Crystal; Symmetry; Case; Theory; Remark; Result; measured
titanium ruthenium silicide TiRuSi; Pnma; -; r²SCAN+rVV10; -; "ρ 6.84 g/cc; decomposition energy (negative if stable) 58 meV per atom; atomisation energy per atom 6.35 eV/atom; DOS at the Fermi level 0.22 per eV per atom"; -
Sr2CdO2I2; P21/c; -; r²SCAN+rVV10; -; "Bader volume averaged over Sr sites 18.6 Å3; Bader volume averaged over Cd sites 17.8 Å3; Bader volume averaged over O sites 17.0 Å3; Bader volume averaged over I sites 43.1 Å3"; -
tantalum cobalt phosphide TaCoP; Pnma; (112) surface; r2SCAN; -; work function φ 4.49 eV; -
stannic oxide; I4/m; -; r2SCAN; -; volume per atom 15.1 Å³ per atom; SnO2 (P42/mnm): volume 11.92 Å³/atom (diffraction)
ScRhAl intermetallic; P-62m; -; r2SCAN; -; "Bader volume averaged over Sc sites 10.9 Å3; Bader volume averaged over Rh sites 30.1 Å3; Bader volume averaged over Al sites 9.9 Å3"; -
Li3AlB2O6; P-1; -; HSE06; -; "calculated minimum direct band gap 7.12 eV; calculated band gap with SOC 6.89 eV"; -
TmTc2 intermetallic; P63/mmc; -; r2SCAN; metallic, and in good metals electrons carry most of the heat; "B/G 11.7; speed of longitudinal sound waves 4.26 km s⁻¹; speed of sound (transverse waves) 1.18 km s⁻¹; average sound speed v_avg 1.35 km s⁻¹; Θ_D 154 K; κ_L,min 0.54 W m⁻¹ K⁻¹"; -
Sr2SeO5; I4mm; -; r2SCAN; -; "n(Se 4p) per atom summed over filled states 1.4; Se 4p-band center vs. VBM (occupied states) -5.71 eV; n(O 2p) per atom summed over filled states 5.0; O 2p-band center vs. VBM (occupied states) -2.29 eV"; -
calcium plutonium chloride CaPuCl6; R-3; -; r²SCAN+rVV10 shifted to the HSE06 gap; -; "long-wavelength refractive index 1.82; high-frequency dielectric constant ε_∞ 3.31; index of refraction n for 589 nm light 1.87; birefringence in the long-wavelength limit 0.041; refractive-index anisotropy at 589 nm 0.057; Abbe's number 18"; -
hafnium manganese nitride Hf3MnN; Cmcm; -; PBEsol; -; density of states within about 0.4 eV of the Fermi energy 0.871 states/eV per atom; -
stannite-type InZn2CuSe4; -; -; the study of doping limits (r²SCAN, against HSE06's band edges); -; "CBM energy minus n-type Fermi-level pinning energy 0.17 eV; lowest Fermi level attainable by p-type doping, referenced to the VBM 0.30 eV; max(n-type doping limit below CBM, p-type doping limit above VBM) 0.30 eV"; -
cesium neptunyl(VI) tetrachloride; C2/m; -; r²SCAN+U; -; "V_zz(Cs) 2.96 ×10²¹ V/m²; electric field gradient asymmetry η at the cesium nucleus 0.78; magnitude of C_Q(Cs) 0.245 MHz; maximum cesium nuclear quadrupole resonance (NQR) frequency 0.049 MHz; V_zz(O) 2.22 ×10²¹ V/m²; electric field gradient asymmetry η at the oxygen nucleus 0.17"; -
W3TaTi22Sc7N33; Cm; neutral V_N, nitrogen-rich environment; r2SCAN; -; defect formation enthalpy ΔH_f 0.85 eV; -
InSbSe4; P2/m; -; r²SCAN+rVV10; -; "volume-normalised absorption cross-section of a small spherical particle in water over 400–700 nm 6.3 μm²/μm³; volume-normalised absorption cross-section of a small spherical particle in water over 700–1350 nm 4.9 μm²/μm³"; -
barium calcium hafnium oxide BaCaHf2O6; I4mm; -; r2SCAN; -; formation enthalpy -3.58 eV/atom; -
calcium platinum zinc silicide CaPt2ZnSi; P4/nmm; -; r2SCAN; -; "DOS at the Fermi level (SOC included) 0.40 per eV per atom; atomization energy per atom with SOC 4.62 eV/atom"; -
Ag6Ge2O7; P21; -; r2SCAN; -; electron effective mass m* 0.49 m₀; -
CaPdO3; P63mc; on the lattice of BaPdO3; DSH; -; calculated VBM–CBM gap 4.93 eV; -
ZrHPO4F2; C2/m; -; r²SCAN+rVV10; -; volume per atom 13.4 Å³ per atom; -
SrBa2SO6; Fm-3m; -; LDA; -; "⟨ε_∞⟩ 4.167; mean long-wavelength refractive index 2.041; double refraction (n_e − n_o) 0.000"; -
nickel chromium zirconium oxide NiCr2ZrO6; Ibca; -; r²SCAN+U; -; "largest local moment 2.46 μ_B; μ_0M 0.43 T; energy of the lowest non-ferromagnetic order relative to the ferromagnetic state -28 meV per magnetic atom"; -
PdK2Br2Cl2; Pmm2; -; r²SCAN+rVV10 shifted to the HSE06 gap; -; "long-wavelength refractive index 1.79; high-frequency dielectric constant ε_∞ 3.20; index of refraction n for 589 nm light 1.84; birefringence in the long-wavelength limit 0.242; refractive-index anisotropy at 589 nm 0.292; lowest photon energy with direct absorption coefficient α_dir ≥ 1 μm⁻¹ 3.58 eV"; -
La2Rh2Sn intermetallic; C2/c; -; r2SCAN; -; volume per atom 23.5 Å³ per atom; -
C8H24AsInSi2; P-1; -; r²SCAN+rVV10; -; "energy above the convex hull 79 meV per atom; atomisation energy per atom 3.89 eV/atom; ρ 1.68 g/cc"; -
sodium cerium yttrium selenide Na2CeYSe4; P2/m; -; r²SCAN+rVV10; -; formation enthalpy -1.97 eV/atom; -
TaRuTe4; Pmn21; -; r²SCAN+rVV10; -; "mean Bader charge on ruthenium atoms -0.21 e; mean Bader charge on tantalum atoms 1.38 e; mean Bader charge on tellurium atoms -0.29 e"; -
Fr2Ag2ZrSe4; C222; -; r²SCAN+rVV10; -; "electron DOS effective mass 0.34 m₀; conduction-band effective DOS at room temperature 5.1e+18 cm^-3; E_CB2 − E_CB1 0.49 eV; hole effective mass m_p* 0.97 m₀; valence-band density-of-states effective mass 2.4 m₀; effective density of states for holes at room temperature 9.5e+19 cm^-3"; -
ordered BaMg0.2Zn0.8; P4/mmm; -; r2SCAN; -; "Re ε_r at 633 nm wavelength -3.1; ε″(633 nm) 13"; -
ZnCu2SiTe2Se2(111); Fmm2; terminated by a half-occupied layer of Zn, with Se beneath, from the bulk band edges; r2SCAN; -; valence band maximum below the vacuum level 5.03 eV; -
corundum-type indium sesquioxide; R-3c; Mg_In; HSE06; further charges may be stable; "acceptor ionization energy (0/−) 0.81 eV; E_CBM - E(0/−) 1.92 eV"; -
La2ScPd4Ga3 intermetallic; P-4m2; -; r2SCAN; -; "reflectance dip wavelength 400 nm; dip reflectivity R_dip 38 %"; -
zinc tungsten oxide(11-1); P21/c; terminated by 2 O, with O beneath; r2SCAN; -; surface energy σ 0.39 J/m2; -